DFT results

At the PET-OMAD-S (machine-learned potential) level, B2Al3P3Sb2 (R3m) shows a lowest optical phonon at the zone centre (negative if imaginary) of 45.02 cm⁻¹.
At the r2SCAN+rVV10 level, TaRuS4 (Amm2) shows an electrons per atom (filled shells, Ru 4d) of 6.8, a band centre from the Fermi level (filled shells, Ru 4d) of -3.73 eV, an electrons per atom (filled shells, Ta 5d) of 3.8, an electrons per atom (filled shells, S 3p) of 4.3 and a band centre from the Fermi level (filled shells, S 3p) of -4.26 eV.
According to DFT (r2SCAN), niobium dioxide (P2/c) has a unscreened plasma energy of free electrons of 1.55 eV, a least unscreened plasma energy over polarisations of 1.28 eV, a lowest plasmon of 3.40 eV, a width of clear window above plasmon of 0.00 eV, a plasmonic quality −ε1/ε2 at 633 nm of 0.20 and a sunlight absorbed by an opaque piece of 60 %.
According to hybrid DFT (HSE06), Pb5S2Se2Te (R3m) (+2% uniaxial strain along [0001], other dimensions held) has a lowest optical phonon at the zone centre (negative if imaginary) of 19.69 cm⁻¹.
According to DFT (r2SCAN), Ca2Pd2Cu (Fdd2) has a plasma frequency of 3.55 eV, a rms Fermi velocity of 5.33 ×10⁵ m/s, a resistivity times mean free path of 21.7 ×10⁻¹⁶ Ω m², a lowest plasma frequency of 2.98 eV, a highest plasma frequency of 3.89 eV and a resistivity times mean free path along best axis of 17.8 ×10⁻¹⁶ Ω m².
At the DFT (r2SCAN) level, SrMg2Ag4Zn (R-3m) shows a wavelength (dip in reflectance) of 530 nm and a reflectance (dip in reflectance) of 62 %.
At the DFT (r2SCAN) level, Ti4MoGe3 (I4/mcm) shows a formation energy of -0.66 eV/atom.
According to EAM (force field), Fe2Co9Pd (P3m1) has an elastic constant C44 of 52.51 GPa, a Poisson's ratio (Hill average) of 0.354, a longitudinal speed of sound in a polycrystal of 5.186 km/s, a transverse speed of sound in a polycrystal of 2.466 km/s and an elastic Debye temperature of 365.2 K.
At the PBEsol+D3 level, C6H10Se6 (C2) (at 6 GPa) shows a computed smallest direct gap of 0.853 eV.
According to DFT (r2SCAN), RbYBe2F8 (C2/m) has a volume of 16.2 Å³/atom.
At the DFT (r2SCAN) level, Heusler LiNi2Ge(210) (no spin) shows a surface energy of 1.50 J/m2.
According to DFT (r2SCAN), LaPd2Ge2 (P4/nmm) has a resistivity times mean free path along worst axis of 30.6 ×10⁻¹⁶ Ω m².
At the r2SCAN+rVV10 with HSE06 band edges level, tetragonal MgF2 (110) on top of cubic Si (110) shows a valence offset (film less substrate) of -6.03 eV and a conduction offset (film less substrate) of 2.49 eV.
As measured, PdGe (Pnma) has a volume of 15.75 Å³/atom (diffraction). According to RPBE, orthorhombic palladium monogermanide has a volume of 17.0 Å³/atom.
According to DFT (r2SCAN), Ti6WRh5 (Cmmm) has a reflectance (450 nm) of 54 %, a reflectance (550 nm) of 58 %, a reflectance (633 nm) of 58 % and a reflectance (650 nm) of 57 %.
At the DFT (r2SCAN) level, dilute-limit P incorporation in SrCo2Ge2 (I4/mmm) (remark: it replaces Ge; with a chemical potential of -0.37 eV for the replaced atom) shows a heat of solution from its element of -1.50 eV.